In the gas phase, tungsten (W) has an electron affinity of 0.82 eV as a free atom. Krypton (Kr) has no positive electron affinity: its atomic anion is unbound. Beryllium (Be) has no positive electron affinity: its atomic anion is unbound. The electron affinity of arsenic (As) is 0.80 eV.